Computed values

HSE06 run on Ni3Cr(PO4)4 (Pm, no. 6) finished: computed minimum direct band gap = 0.69 eV
r²SCAN+rVV10 run on C18H20 (P21/c, no. 14) finished: V/N = 8 Å^3/atom [expt.: volume 8.95 Å³/atom (298 K, diffraction)]
r²SCAN+D4 run on AgHgBr3 (C2/m, no. 12), (100) facet (remark: perhaps lowered by a distortion) finished: E_surf = 0.1 J m-2
r2SCAN run on SrScO(BO3) (Pnma, no. 62), temperature: 300 K finished: lattice thermal conductivity along the a axis = 4.0 W/(m·K), b-axis lattice thermal conductivity = 8.1 W/(m·K), lattice thermal conductivity κ_l in the c direction = 4.0 W/(m·K)
r2SCAN run on Ca2Cu6As5 (I4/mmm, no. 139) finished: mean atoms-in-molecules (AIM) basin volume for Ca = 13.8 Å³, mean atoms-in-molecules (AIM) basin volume for Cu = 13.8 Å³, mean atoms-in-molecules (AIM) basin volume for As = 22.3 Å³
DD-r²SCANH run on SiGeSe2S2 (P21, no. 4), (2+2) SL finished: computed E_gap = 3.5 eV
r2SCAN run on Fe2TeSeS2 (Pm) finished: V/N = 16 Å^3/atom
r²SCAN with HSE06 band edges run on V2Te2O9 (P21/c, no. 14), point defect Te_V, reduced coordinates (-0.0, 0.25, 0.04), position 4e finished: E_ZPL (hole capture, initial charge 0) = 2.28 eV, d_FC (hole capture, initial charge state 0) = 0.67 eV, avg. phonon energy (h⁺ capture at q = 0) = 73 meV, luminescence peak if a centre of charge 0 captures a hole radiatively = 1.61 eV
r2SCAN run on MgPd2Au6 (P42/mnm, no. 136) finished: E_f = -0.3 eV per atom
GW (G0W0 from r²SCAN) run on ottemannite ditin trisulfide (Pnma, no. 62) finished: computed minimum direct band gap = 1.56 eV, Z(VBM) = 0.76, CBM quasiparticle weight Z = 0.78, computed band gap with SOC = 1.45 eV, computed spin-orbit-corrected direct band-gap energy = 1.56 eV [expt.: band gap 1.14 eV (powder, optical measurement)]
HSE06 run on K2Mn(SeO4)2·2H2O (P-1, no. 2) finished: maximum absolute local magnetic moment on Mn (atomic-sphere integration) = 4.28 μB
r2SCAN run on Ta3Ir4Al (P4/mmm, no. 123) finished: mean atoms-in-molecules (AIM) basin volume for Ta = 12.8 Å³, mean atoms-in-molecules (AIM) basin volume for Ir = 19.8 Å³, mean atoms-in-molecules (AIM) basin volume for Al = 4.2 Å³
r2SCAN run on Ti4Nb3Sn (P4/mmm, no. 123) finished: log-log slope of magnetic moment versus volume = 3.45, bulk modulus of elasticity = 123 GPa
r²SCAN+rVV10 run on R-3 La4Ti3O12(10-14) on F-43m BeTe(100) finished: work of separation = 1.50 J m-2, shortest distance across the interface = 1.52 angstrom, interfacial dipole = -2.68 eV
r2SCAN run on TaPt3 (Pm-3m, no. 221) finished: V/N = 16 Å^3/atom [expt.: TaPt3 (Pmmn): volume 15.39 Å³/atom (diffraction)]
r²SCAN+U run on LaCoB3O7 (Cmme, no. 67) finished: root-mean-square displacement of lanthanum atoms along a at 298 K = 0.063 angstrom, rms vibrational amplitude of La in the b direction at 298 K = 0.068 angstrom, rms displacement of La along c at 298 K = 0.071 angstrom, root-mean-square displacement of cobalt atoms along a at 298 K = 0.074 angstrom, rms vibrational amplitude of Co in the b direction at 298 K = 0.056 angstrom, rms displacement of Co along c at 298 K = 0.054 angstrom
r2SCAN run on Heusler Co2ZrSn (Fm-3m) finished: Co-projected ⟨ω_ph⟩ = 177 cm-1, Zr-projected ⟨ω_ph⟩ = 186 cm-1, Sn-projected ⟨ω_ph⟩ = 151 cm-1
r²SCAN+rVV10 with HSE06 band edges run on 2D heterostructure MgCl2/PtSeS finished: band offset CBM(MgCl2) − CBM(PtSeS) = 2.85 eV
LDA run on K5AgO2Se (P4/mmm, no. 123), uniaxial ε_[001] = +2%, ε_⊥ = 0 (remark: doubtful) finished: harmonic mean of the directional hole effective masses = 2.208 mₑ
r²SCAN+U run on Li2Ni3AsO8 (R-3), at 300 K finished: 100 × F_cubic/F_harmonic at classical thermal displacements = 14, four-phonon percentage of the total scattering rate of heat-carrying phonons = 2, percentage of lattice thermal conductivity from wave-like tunnelling = 2
r2SCAN run on BaCa(CO3)2 (P321) finished: frequency of the strongest Raman-active phonon = 142 cm-1, percentage contribution of the strongest mode to the total integrated Raman intensity = 19, Raman efficiency of the strongest peak = 43 ×10⁻⁹ per cm per sr, total Raman scattering efficiency = 230 ×10⁻⁹ per cm per sr, ⟨ε_∞⟩ = 2.69
strained cells' levels (r²SCAN, without spin-orbit coupling) run on Ag2CdSiS4 (Pc, no. 7), temperature: 600, bands: hse06, carriers: electrons, doping: 19 finished: electron deformation potential = 5.0 eV
r2SCAN run on Ca8Pt2Ge (Cm, no. 8) finished: mean atoms-in-molecules (AIM) charge on Ca = 1.18 e, mean atoms-in-molecules (AIM) charge on Pt = -3.39 e, mean atoms-in-molecules (AIM) charge on Ge = -2.67 e
r²SCAN+rVV10 run on Y3Te2Se2 (C2/m, no. 12) finished: V/N = 29 Å^3/atom
r2SCAN run on Ti3Mo2Zr3C8 (P3m1, no. 156) finished: V/N = 14 Å^3/atom
r2SCAN run on PbCdUO6 (Pmma, no. 51) finished: modulus of rigidity = 45 GPa, Young modulus = 122 GPa
r2SCAN run on TiCr5Se6 (P-31m, no. 162) (remark: doubtful) finished: V/N = 19 Å^3/atom
HSE06 run on K2BaMnV2O8 (P-3m1, no. 164) finished: computed E_gap = 4.3 eV
r2SCAN run on Ti6In2CO (Fm-3m) finished: plasma frequency ω_p = 1.04 eV, square root of the mean-square Fermi velocity = 1.21 ×10⁵ m/s, ρ_0λ product = 60.4 ×10⁻¹⁶ Ω m²
r²SCAN+U run on SrYNiO4 (I4mm, no. 107) finished: imaginary part of the dielectric constant due to interband transitions at 0.5 eV = 3.9, imaginary part of the dielectric constant due to interband transitions at 0.75 eV = 4.2, imaginary part of the dielectric constant due to interband transitions at 1 eV = 4.0, imaginary part of the dielectric constant due to interband transitions at 1.25 eV = 5.2, imaginary part of the dielectric constant due to interband transitions at 1.5 eV = 2.9, imaginary part of the dielectric constant due to interband transitions at 2 eV = 1.9
PBEsol run on Al3InSe4 (Pm-3m), +1.6% uniaxial strain along [110], other dimensions held finished: mean distance to the closest neighbouring atom = 2.762 angstrom, distance from aluminum to the closest atom in its first coordination shell = 2.762 angstrom, first-shell Al bond distance (max.) = 2.784 angstrom
HSE06 run on Gd2BiO2 (I4/mmm, no. 139), applied [001]–[100] shear of +3% finished: total magnetic moment per atom = 2.8 μ_B/atom